monoclinic RuLi3O4 (P2/c, no. 13), fluorine replacing oxygen (next to 5 Li and 1 Ru), 1 out of 16 | evGW0@r²SCAN | calculated largest gap near EF: 2.143 eV | calculated energy separation between the highest filled and lowest empty states: 2.143 eV
rocksalt lead selenide | DFT-LDA | calculated largest gap near EF: 0.266 eV | calculated energy separation between the highest filled and lowest empty states: 0.266 eV [experimental value: band gap = 0.27 eV (approximate)]
YInZnS3 (Cmcm), Cd substituting for Zn, 1 in 6 | r²SCAN | calculated largest gap near EF: 2.123 eV | calculated energy separation between the highest filled and lowest empty states: 2.123 eV
tetragonal ZnAl2Te4 (zinc aluminum telluride) (P-42m, no. 111) | DD-r²SCANH | calculated largest gap near EF: 2.639 eV | calculated energy separation between the highest filled and lowest empty states: 2.639 eV
Rb2LiAs (Cmcm) | mTASK | calculated largest gap near EF: 3.154 eV | calculated energy separation between the highest filled and lowest empty states: 3.154 eV
orthorhombic AlGa5P4Sb2 (Pmm2, no. 25) | HSE | calculated largest gap near EF: 1.051 eV | calculated energy separation between the highest filled and lowest empty states: 1.051 eV
monoclinic Zn18Mg3S9P2Te10 (Cm, no. 8), short dopant–dopant distance | HSE | calculated largest gap near EF: 1.732 eV | calculated energy separation between the highest filled and lowest empty states: 0.000 eV
monoclinic YLaNa2Se4 (P2/m, no. 10) | HSE | calculated largest gap near EF: 2.784 eV | calculated energy separation between the highest filled and lowest empty states: 2.784 eV
trigonal Al5InAs2Sb4 (P3m1, no. 156), zinc replacing aluminum (site 3 of 5), 1 out of 20 | GGA-PBEsol | calculated largest gap near EF: 0.352 eV | calculated energy separation between the highest filled and lowest empty states: 0.000 eV
rhombohedral AlGa6Sb7 (R3, no. 146) | HSE | calculated largest gap near EF: 0.948 eV | calculated energy separation between the highest filled and lowest empty states: 0.948 eV
tetragonal BeO (beryllium oxide) (P42/mnm, no. 136), selenium replacing beryllium, 12.5% Se-doped | DSH | calculated largest gap near EF: 4.455 eV | calculated energy separation between the highest filled and lowest empty states: 4.455 eV [experimental value: undoped BeO (P63mc): band gap = 10.5 eV (300 K, average over anisotropy)]
Pb4S3Se (Pmmm) | r²SCANh | calculated largest gap near EF: 1.106 eV | calculated energy separation between the highest filled and lowest empty states: 1.106 eV
tetragonal TiSn2O4 (P42/mbc, no. 135) | HSE | calculated largest gap near EF: 2.061 eV | calculated energy separation between the highest filled and lowest empty states: 2.061 eV [experimental value: optical gap = 1.5 eV (roughly, the onset of the photovoltage, at an unstated temperature, by surface photovoltage spectroscopy, on a powder)]
monoclinic Zn2Cd3S2Se3 (Cm, no. 8), iodine replacing selenium (next to 1 Cd and 3 Zn), 1 out of 9 | HLE16 | calculated largest gap near EF: 1.808 eV | calculated energy separation between the highest filled and lowest empty states: 0.000 eV
Mg5S4Se (I4/mmm) | HSE | calculated largest gap near EF: 3.523 eV | calculated energy separation between the highest filled and lowest empty states: 3.523 eV
Ac2NOCl (P3m1), neutral N vacancy, 30-atom cell | r²SCAN | calculated largest gap near EF: 0.818 eV | calculated energy separation between the highest filled and lowest empty states: 0.000 eV